Calculations on CaPd4ZnAl2 (space group R-3m) with r²SCAN yield a calculated band gap of 0.00 eV. Calculations on NbWAu8 (space group Cmmm) with PBEsol yield a bulk modulus of 192 GPa. Calculations on Nb2CSe (space group P6_3/mmc) with r²SCAN yield an interband ε2 (0.5 eV) of 40, an interband ε2 (0.75 eV) of 38, an interband ε2 (1 eV) of 29, an interband ε2 (1.25 eV) of 33, an interband ε2 (1.5 eV) of 33 and an interband ε2 (2 eV) of 20. Calculations on HfMnCo2 (space group P4/mmm) with r²SCAN yield a bulk modulus of 166 GPa. With r2SCAN+rVV10 with HSE06 band edges, we obtain for a hexagonal TaB2(0001)/4H SiC(0001)A stack (remark: this method failed a lab check: a barrier's change between two metals on one substrate) an electron barrier of 1.62 eV and a hole barrier of 1.52 eV. Calculations on Sr4MnN4 (space group P-1) with HSE06 yield a calculated least direct gap of 0.89 eV. With r²SCAN, we obtain for La5Os2O12 (space group C2/m) an energy above hull of 44 meV/atom, a cohesive energy of 6.56 eV/atom, a density of 7.30 g/cm³ and a formation energy with spin-orbit coupling of -2.886 eV/atom. Calculations on Y3SnTe2 (space group Immm) with r2SCAN+rVV10 yield a states at the Fermi level per eV per atom of its element (Y 4d) of 0.50, a states at the Fermi level per eV per atom of its element (Sn 5s) of 0.004, a states at the Fermi level per eV per atom of its element (Sn 5p) of 0.12, a states at the Fermi level per eV per atom of its element (Te 5s) of 0.003 and a states at the Fermi level per eV per atom of its element (Te 5p) of 0.061. With r2SCAN with HSE06 band edges, we obtain for Ba on In's site in BaInGaF6 (space group P3m1) (in the growth that favours it most) a formation energy with Fermi level at valence band top (charge +1) of -1.66 eV, a formation energy with Fermi level at valence band top (charge 0) of 1.57 eV and a formation energy with Fermi level at valence band top (charge -1) of 4.94 eV. Calculations on ordered SnS0.4Se0.6 (space group R-3m) with r²SCAN yield a volume of 26.1 Å³/atom. Calculations on Th13O14Te12 (space group I4/mmm) with r2SCAN+rVV10 yield a density of 9.58 g/cm³, an energy above competing phases of 5 meV/atom and a cohesive energy of 6.94 eV/atom. Calculations on Ni5GaS (space group P4/mmm) with r²SCAN yield a states at the Fermi level per eV per atom of its element (Ni 3d) of 0.60, a states at the Fermi level per eV per atom of its element (Ga 4s) of 0.019, a states at the Fermi level per eV per atom of its element (Ga 4p) of 0.25 and a states at the Fermi level per eV per atom of its element (S 3p) of 0.33. With r2SCAN+U, we obtain for alpha-MnMoO4-type CrVO4 (space group C2/m) a rms displacement along one axis at 298 K (Cr) of 0.061 Å, a rms displacement along one axis at 298 K (V) of 0.061 Å and a rms displacement along one axis at 298 K (O) of 0.092 Å. Calculations on YIrSbO (space group P4/nmm) with r²SCAN yield an electrons per atom (filled shells, Sb 5p) of 3.4, a band centre from the Fermi level (filled shells, Sb 5p) of -4.51 eV, an electrons per atom (filled shells, O 2p) of 4.9 and a band centre from the Fermi level (filled shells, O 2p) of -5.31 eV. With r2SCAN+rVV10, we obtain for AgIn4AlSe8 (space group P-42m) a bulk over shear modulus of 2.17, a longitudinal sound speed of 3.22 km/s, a transverse sound speed of 1.72 km/s, a mean sound speed of 1.92 km/s, a Debye temperature of 189 K and a minimum lattice thermal conductivity of 0.41 W/(m K). Calculations on Nd3N2SeBr (space group Pnma) with r2SCAN+rVV10 shifted to the HSE06 gap yield a refractive index at long wavelengths of 2.47, an electronic permittivity of 6.11, a refractive index at 589 nm of 2.66, a birefringence at long wavelengths of 0.048, a birefringence at 589 nm of 0.060 and an onset of direct absorption at 1 per μm of 1.85 eV. With r2SCAN+rVV10, we obtain for Bi3SbS6 (space group R-3m) a shear modulus of 21 GPa and a Young's modulus of 54 GPa. With PBEsol+DMFT at 600 K with a fixed double counting, paramagnetic, we obtain for Ru15O32 (space group Fmmm) (double counting: fixed, bands: pbesol, kelvin: 600) a paramagnet's gap by DMFT of 0.0 eV, a mass enhancement by DMFT of 1.56, an electronic heat capacity coefficient γ by DMFT, per formula unit of 174.9 mJ/(mol K²), a paramagnet's largest lasting local moment along one axis by DMFT of 0.80 μB and a largest instantaneous local moment along one axis by DMFT of 1.70 μB. Calculations on an O substitutional on Bi in La3Cu3Bi4 (space group I-43d) with r2SCAN+rVV10 with HSE06 band edges yield a unpaired electrons (charge +1) of 0.00 and a unpaired electrons (charge 0) of 1. With r2SCAN with spin–orbit coupling, we obtain for AcV3(BO3)4 (space group R3) a spin magnetisation of 0.33 T. With r²SCAN, we obtain for FeSeS (space group Pmn21) a rms displacement along one axis at 298 K (Fe) of 0.054 Å, a rms displacement along one axis at 298 K (Se) of 0.056 Å and a rms displacement along one axis at 298 K (S) of 0.059 Å. With r2SCAN+rVV10, we obtain for P63/mmc NiAs(10-10) on Aem2 Bi2TeO5(100) (remark: this method failed a lab check: work of separation) a work of separation of 0.351 J/m². Calculations on AcBrCl2 (space group Pm) with r2SCAN+rVV10 yield a bulk modulus of 32 GPa. With r2SCAN with spin–orbit coupling, we obtain for Li2ZrSe2S (space group Immm) a valence spin splitting of 0.00 meV, a valence spin splitting coefficient α of 0.00 eV Å, a conduction spin splitting of 0.00 meV and a conduction spin splitting coefficient α of 0.00 eV Å. Calculations on I41/a BaAu2O4(112) on F-43m ZnS(110) with r2SCAN+rVV10 yield a shortest distance across of 1.90 Å. In experiments on Ba3ErRu2O9 (P63/mmc), the volume is 14.41 Å³/atom (diffraction). Calculations on 6H-perovskite Ba3ErRu2O9 with r²SCAN yield a volume of 14.4 Å³/atom. With r²SCAN, we obtain for a Hf2SnC MAX phase(0001) slab (space group P6_3/mmc) (top layer Sn, then Hf) a work function of 5.14 eV. With r²SCAN, we obtain for Ti4AgIn5 (space group P4/mmm) an energy of formation of -0.21 eV/atom. Calculations on (C2H6OS)(CHBr3) (space group Cc) with r2SCAN+rVV10 yield a calculated band gap of 3.34 eV. Calculations on InAlSe3 (space group Cmc2_1) with r2SCAN+rVV10 yield an elastic constant (C11) of 97.6 GPa, an elastic constant (C12) of 18.5 GPa, an elastic constant (C13) of 26.8 GPa, an elastic constant (C22) of 35.8 GPa, an elastic constant (C23) of 10.7 GPa and an elastic constant (C33) of 107 GPa. Calculations on YZn3Sb3 (space group P6_3/mmc) with r2SCAN+rVV10 yield a field gradient Vzz (Y) of 1.71 ×10²¹ V/m² and a field gradient's asymmetry (Y) of 0.00. With r²SCAN, we obtain for Ca2Zn5Si3 (space group P-4m2) a reflectance (450 nm) of 63 %, a reflectance (550 nm) of 60 %, a reflectance (633 nm) of 59 % and a reflectance (650 nm) of 60 %.